{"formula": "AlH2KMg3O12Si3", "sg": "P1, triclinic", "xc": "HSE06", "computed least direct gap [eV]": 6.13}
{"formula": "AgGaMg2S4", "sg": "I-42m, tetragonal", "xc": "PBE0", "computed smallest direct gap [eV]": 4.024}
{"formula": "tetragonal TiAlN2(001) [rock salt (100)] grown on hexagonal LaBr3(10-11)", "xc": "r2SCAN+rVV10", "shortest distance across [Å]": 2.72, "interface dipole [eV]": -2.28}
{"formula": "ordered Cs0.5Li0.5DyS2", "sg": "Cmcm, orthorhombic", "xc": "r2SCAN+rVV10", "nearest neighbours (Li–S) [Å]": 2.34, "nearest neighbours (Dy–S) [Å]": 2.71, "nearest neighbours (Cs–S) [Å]": 3.35}
{"formula": "β-brass (CuZn)", "sg": "Pm-3m", "xc": "r2SCAN", "shear modulus [GPa]": 40.8, "Young's modulus [GPa]": 111, "Poisson ratio": 0.36, "density [g/cm³]": 8.61, "hydrostatic bulk modulus [GPa]": 136, "universal anisotropy index": 12, "expt.": "shear modulus 36.9 GPa (298 K, Hill average of single-crystal elastic constants, ultrasonic), Poisson's ratio 0.356 (298 K, adiabatic, Hill average of single-crystal elastic constants, ultrasonic), density 8.32 g/cm³ (zhanghengite, calculated from X-ray cell), bulk modulus 116.2 GPa (298 K, adiabatic); CuZn (bcc): Young's modulus 98.067 GPa (polycrystal)"}
{"formula": "Na7O24P7Y2", "sg": "P2/c, monoclinic", "xc": "r2SCAN", "volume [Å³/atom]": 13.2}
{"formula": "CoPd", "sg": "Cmmm, orthorhombic", "xc": "r2SCAN", "log moment slope with log volume": 0.25, "hydrostatic bulk modulus [GPa]": 186}
{"formula": "Ba2MgO3", "sg": "C2/c, monoclinic", "xc": "r2SCAN", "mean on site force constant (Ba) [N/m]": 100, "mean on site force constant (Mg) [N/m]": 230, "mean on site force constant (O) [N/m]": 116}
{"formula": "ordered Sn0.375Si0.625", "sg": "R3m, rhombohedral", "xc": "r2SCAN", "lattice constant a [Å]": 4.152, "lattice constant c [Å]": 40.79, "density [g/cm³]": 4.061, "mean distance to the nearest neighbour [Å]": 2.504, "shortest distance from Sn to its first shell of neighbours [Å]": 2.566, "longest distance from Sn to its first shell of neighbours [Å]": 2.612}
{"formula": "LiAgO2", "sg": "C2/m", "xc": "PBEsol", "volume [Å³/atom]": 10.7}
{"formula": "N4I", "sg": "Pna21", "xc": "r2SCAN+rVV10", "electrons per atom (filled shells, N 2p)": 3.0, "band centre from the Fermi level (filled shells, N 2p) [eV]": -5.94, "electrons per atom (filled shells, I 5p)": 4.9, "band centre from the Fermi level (filled shells, I 5p) [eV]": -2.04}
{"formula": "NiPrSi2", "sg": "Cmcm, orthorhombic", "xc": "r2SCAN", "elastic constant (C44) [GPa]": 93.0, "elastic constant (C55) [GPa]": 70.1, "elastic constant (C66) [GPa]": 88.5}
{"formula": "In0.5Al0.3125Ga0.1875As–GaAsSb (50% Sb) heterointerface on InP(001)", "xc": "HSE06+SOC", "electron barrier from the first layer into the second [eV]": 0.194, "hole barrier from the first layer into the second [eV]": -0.567, "computed first layer's gap [eV]": 1.11, "computed second layer's gap [eV]": 0.741}
{"formula": "In0.1429Ga0.1429Zn0.1429O0.5714 glass", "case": "Nb_In defect, site average, Fermi energy at the valence-band edge, relative to body-centred cubic niobium and tetragonal indium", "xc": "r2SCAN", "remark": "the same calculation in HSE06 failed its lab check; a learned potential made the glass; only 1 of 6 sites gave a value", "formation energy (charge 0) [eV]": -2.53}
{"formula": "orthorhombic perovskite neodymium cobaltate", "xc": "r2SCAN+U", "remark": "4f levels left out", "gap slope with pressure [meV/GPa]": -0.7, "computed gap slope with log volume [eV]": 0.15, "computed least direct gap slope with log volume [eV]": 0.15, "hydrostatic bulk modulus [GPa]": 197, "expt.": "bulk modulus 165 GPa (295 K, lattice parameters under high pressure)"}
{"formula": "CoP2Ta", "sg": "Pnma, orthorhombic", "xc": "r2SCAN", "absorption of a small sphere in water (400 to 700 nm) [μm²/μm³]": 12, "absorption of a small sphere in water (700 to 1350 nm) [μm²/μm³]": 5.9}
{"formula": "CuGa7La2", "sg": "P4mm, tetragonal", "xc": "r2SCAN", "resistivity times mean free path along worst axis [×10⁻¹⁶ Ω m²]": 48.4}
{"formula": "Ga3GeIr4Sr2", "sg": "P-4m2, tetragonal", "xc": "r2SCAN", "mean Bader basin volume (Sr) [Å³]": 17.2, "mean Bader basin volume (Ir) [Å³]": 24.5, "mean Bader basin volume (Ga) [Å³]": 13.9, "mean Bader basin volume (Ge) [Å³]": 16.1}
{"formula": "Al3FeSc3Si2", "sg": "P-62m, hexagonal", "xc": "r2SCAN", "states at the Fermi level [per eV per atom]": 0.24}
{"formula": "Ac2WN4", "sg": "C2/m", "xc": "r2SCAN", "mean Bader charge (Ac) [e]": 2.10, "mean Bader charge (W) [e]": 2.33, "mean Bader charge (N) [e]": -1.63}
{"formula": "rock-salt ZnTe", "sg": "Fm-3m", "xc": "r2SCAN", "volume [Å³/atom]": 23.5, "expt.": "ZnTe (F-43m): volume 28.08 Å³/atom (diffraction)"}
{"formula": "MgO7P2Sn", "sg": "P-1, triclinic", "xc": "r2SCAN", "elastic constant (C24) [GPa]": -13.2, "elastic constant (C25) [GPa]": -0.5, "elastic constant (C26) [GPa]": -15.1, "elastic constant (C34) [GPa]": -19.4, "elastic constant (C35) [GPa]": 10.8, "elastic constant (C36) [GPa]": -5.9}
{"formula": "CsF6IrRb", "sg": "P312, trigonal", "xc": "r2SCAN", "formation energy [eV/atom]": -2.37}
{"formula": "CsCl-type iron rhodium", "case": "dilute solid solution of manganese", "xc": "r2SCAN", "remark": "it replaces Fe", "heat of solution at saturation [eV]": -0.03, "change of volume [Å³ per solute atom]": 2.0, "solute moment [μB]": 3.9}